{"formula": "tetragonal Y2RuZn", "sg": "P4/mmm", "xc": "DFT-r2SCAN", "mean Bader basin volume (Y) [Å³]": 15.7, "mean Bader basin volume (Ru) [Å³]": 28.6, "mean Bader basin volume (Zn) [Å³]": 23.3}
{"formula": "OsSe2", "sg": "Pa-3", "xc": "PET-OMATPES (a learned potential that was trained on r2SCAN), at its own relaxed structure and not DFT's", "energy of formation [eV/atom]": -0.28, "lab value": "formation enthalpy = -136 kJ/mol (powder, 298 K, torsion effusion decomposition pressures)"}